Calculated properties

| Compound | Symmetry | Case | Method | Atomic volume [Å^3/atom] | experiment |
|---|---|---|---|---|---|
| Heusler GaNi2V | - | - | r²SCAN | 12 | volume 12.23 Å³/atom (diffraction) |
| HfGe2 | Cmcm | -4.5% biaxial strain in the (010) plane | optB88-vdW | 18 | unstrained HfGe2 (Cmcm): volume 18.03 Å³/atom (diffraction) |
| NTi4V | Cmc2_1, No. 36 | - | r²SCAN | 15 | - |
| HfSSe7Zr3 | P3m1, No. 156 | - | HSE06+D3(BJ) | 23 | - |
| Se4WZr | Pmmn, No. 59 | - | r2SCAN+rVV10 | 23 | - |
| filled skutterudite BaRu4Sb12 | - | - | r²SCAN | 24 | - |
| Br2ClCs3 | P-3m1, No. 164 | - | rSCAN | 47 | - |
| SnSrTe2 | Cm, No. 8 | - | vdW-DF | 39 | - |
| Al3AuS5 | P2_1/m, No. 11 | ISPIN = 1 | r2SCAN+rVV10 | 19 | - |
| Ga14O20S | P-1, No. 2 | - | HSE | 11 | - |
| NbRh3 | Pm-3m, No. 221 | - | r2SCAN+rVV10 | 14 | volume 14.34 Å³/atom (diffraction) |
| GeSe2 | Pa-3, No. 205 | - | r2SCAN+rVV10 | 25 | - |